{"compound": "NbVS5", "space_group": "P21/m", "method": "DFT-HSE06", "theoretical energy band gap [eV]": 0.0}
{"compound": "ZnMgS2", "space_group": "P3m1, trigonal", "system": "superlattice, 1/1 stacking", "method": "DFT (LDA)", "theoretical energy band gap [eV]": 2.2}
{"compound": "Y4ZnSe2S", "space_group": "P2/m", "method": "DFT-HSE06", "theoretical energy band gap [eV]": 0.0}
{"compound": "Mo2Nb", "space_group": "I4/mmm, tetragonal", "method": "DFT-HSE06", "theoretical energy band gap [eV]": 0.0}
{"compound": "Y3Cu2Pd2Ga4", "space_group": "Cm", "system": "+3% biaxial strain in the (001) plane", "method": "DFT-r2SCAN", "theoretical energy band gap [eV]": 0.0}
{"compound": "A15 IrV3", "system": "under +4.5% shear between [110] and [001]", "method": "DFT-r2SCAN", "theoretical energy band gap [eV]": 0.0, "expt.": "unstrained IrV3 (A15, Pm-3n): band gap = 0 eV (a metal, no gap)"}
{"compound": "Hf2K2O5", "space_group": "Pnna, orthorhombic", "method": "DFT-r2SCAN", "theoretical energy band gap [eV]": 5.0}
{"compound": "Ta6C3N", "space_group": "R3", "method": "r²SCAN-L", "theoretical energy band gap [eV]": 0.0}
{"compound": "NiPd4", "space_group": "I4/mmm, tetragonal", "system": "[110] axis strained uniaxially by +2%", "method": "PBEsol+SOC", "theoretical energy band gap [eV]": 0.0}
{"compound": "NiRu2Mo3", "space_group": "P-6m2, hexagonal", "method": "PBEsol+DMFT", "theoretical energy band gap [eV]": 0.0}
{"compound": "Sn2IrRhCa", "space_group": "P4/nmm, tetragonal", "method": "DFT-r2SCAN", "theoretical energy band gap [eV]": 0.0}
{"compound": "TiI2Cl", "space_group": "Amm2, orthorhombic", "method": "DFT-HSE06", "theoretical energy band gap [eV]": 2.2}
{"compound": "CaThSi2O7", "space_group": "C2", "method": "DFT-r2SCAN", "theoretical energy band gap [eV]": 5.2}
{"compound": "VSrNaS4", "space_group": "P2_1/m, monoclinic", "method": "DFT-HSE06", "theoretical energy band gap [eV]": 2.1}
{"compound": "Zn2YLaCa2", "space_group": "Pm, monoclinic", "method": "DFT-HSE06", "theoretical energy band gap [eV]": 0.0}
{"compound": "MnAuS2", "space_group": "R-3m", "method": "DFT-HSE06", "theoretical energy band gap [eV]": 0.0}
{"compound": "Zr2PON", "space_group": "Pmma, orthorhombic", "method": "r²SCAN+rVV10", "theoretical energy band gap [eV]": 0.1}
{"compound": "In3CuSr", "space_group": "I4mm, tetragonal", "method": "DFT-HSE06", "theoretical energy band gap [eV]": 0.0}
{"compound": "TiMn2O6", "space_group": "P-31m, trigonal", "method": "r²SCAN+U", "theoretical energy band gap [eV]": 1.9}
{"compound": "Ba3Sc2Cu2O5S2", "space_group": "I4/mmm", "method": "DFT-HSE06", "theoretical energy band gap [eV]": 3.1, "expt.": "band gap = 3.27 eV (powder, diffuse reflectance)"}
{"compound": "trirubidium hydrogen diselenate (Rb3HSe2O8)", "space_group": "C2/c, monoclinic", "method": "DFT-HSE06", "theoretical energy band gap [eV]": 6.0}
{"compound": "BiNiBa2N", "space_group": "P4/mmm, tetragonal", "method": "r²SCAN+rVV10", "theoretical energy band gap [eV]": 0.0}
{"compound": "Na2Au2Ba2TeSe3", "space_group": "P1", "method": "DFT-HSE06", "theoretical energy band gap [eV]": 2.8}
{"compound": "CrCo3Se4", "space_group": "P-43m, cubic", "method": "DFT-HSE06", "theoretical energy band gap [eV]": 0.8}
{"compound": "VYSe4", "space_group": "I4_1/a, tetragonal", "method": "PBEsol+U", "theoretical energy band gap [eV]": 0.4}
{"compound": "Ga2NaCsH8", "space_group": "R-3, rhombohedral", "method": "DFT-HSE06", "theoretical energy band gap [eV]": 6.2}
{"compound": "Ga4SrO7", "space_group": "C2/c, monoclinic", "system": "[010] axis strained uniaxially by +0.75%", "method": "SCAN0", "theoretical energy band gap [eV]": 5.3}
{"compound": "LaSeCl", "space_group": "Pmmn, orthorhombic", "method": "LMBJ", "theoretical energy band gap [eV]": 2.3}
{"compound": "Y3AsS", "space_group": "P2_1/m, monoclinic", "method": "DFT-PBEsol", "theoretical energy band gap [eV]": 0.0}
{"compound": "Ti2GeSi3", "space_group": "Pmmn", "method": "DFT-HSE06", "theoretical energy band gap [eV]": 0.0}
{"compound": "ZrHfO", "space_group": "P2_1/c, monoclinic", "method": "DFT-HSE06", "theoretical energy band gap [eV]": 0.0}
{"compound": "PdCo", "space_group": "Cmcm, orthorhombic", "method": "DFT-r2SCAN", "theoretical energy band gap [eV]": 0.0, "expt.": "Pd0.5Co0.5 (alloy): band gap = 0 eV (metallic, no gap)"}